Crystal  Symmetry  Case  Method  Remark  Result  measured
SrNi3(CO3)4  R32  at 600 K  r2SCAN+U  -  a-axis κ_ph within one 100 nm crystallite 1.5 W/m-K; κ_L along b in a single 100 nm grain 1.5 W/m-K; κ_L along c in a single 100 nm grain 1.4 W/m-K  -
ordered LaI1.5Cl1.5  P-6  -  r2SCAN+rVV10  -  formation energy -2.31 eV/atom  -
La2Sb  P4/nmm  -  r2SCAN+rVV10  -  second-order elastic constant C11 88.1 GPa; second-order elastic constant C12 29.4 GPa; second-order elastic constant C13 36.2 GPa; second-order elastic constant C33 112 GPa; second-order elastic constant C44 26.8 GPa; second-order elastic constant C66 42.2 GPa  -
TaWRu3  Cmcm  -  HSE06 hybrid DFT  -  lowest optical-branch frequency at the BZ center (negative for an imaginary mode) 56.59 1/cm  -
CaCo2P2  I4/mmm  -  PBEsol+SOC  -  average DOS within approximately ±0.2 eV of the Fermi level 0.542 states/eV per atom; largest local magnetic moment (spin contribution) 0.566 μ_B; magnitude of the largest atomic orbital magnetic moment 0.026 μ_B  ordered moment = 0.32 μB (collapsed tetragonal, powder, for Co, neutron diffraction)
ordered Hg0.2Cd0.8S  R3m  hydrogen interstitial defect (H_i)  the study of a defect (r2SCAN, against HSE06's band edges)  -  defect formation energy E_f (E_F at midgap, most favorable chemical potentials) 0.71 eV  -
amorphous hafnium titanium niobium oxide (Ti/(Hf+Ti+Nb) = 0.23, Nb/(Hf+Ti+Nb) = 0.1)  -  -  r2SCAN with HSE06's shift  a learned potential made the glass  calculated band gap energy by the Tauc method 4.241 eV; index of refraction at 633 nm 2.168  -
Na5GdMo4O16  I41/a  -  HSE06 hybrid DFT  -  calculated smallest direct band-gap energy E_g,dir 5.41 eV  -
Mg2RuGa3  P63/mmc  -  r2SCAN meta-GGA  -  incompressibility 98 GPa  -
LiNbO3-type ZnGeO3  R3c  at 600 K  r2SCAN meta-GGA  -  median heat-carrier MFP 19 nm; median velocity of the phonons responsible for heat conduction 3.8 km s⁻¹; median heat-carrier lifetime 4.7 ps  -
ordered InI0.25Br0.25Cl0.5  P2/m  -  r2SCAN+rVV10  -  calculated direct gap E_g,dir with spin-orbit coupling included 1.01 eV  -
C15H10Cl2O  P-1  missing carbon atom (v_C), 2i site at (0.42, 0.48, 0.32), in equilibrium with the host's decomposition products  r2SCAN+rVV10 with HSE06 band edges  -  formation energy for E_F in the middle of the band gap 0.73 eV  -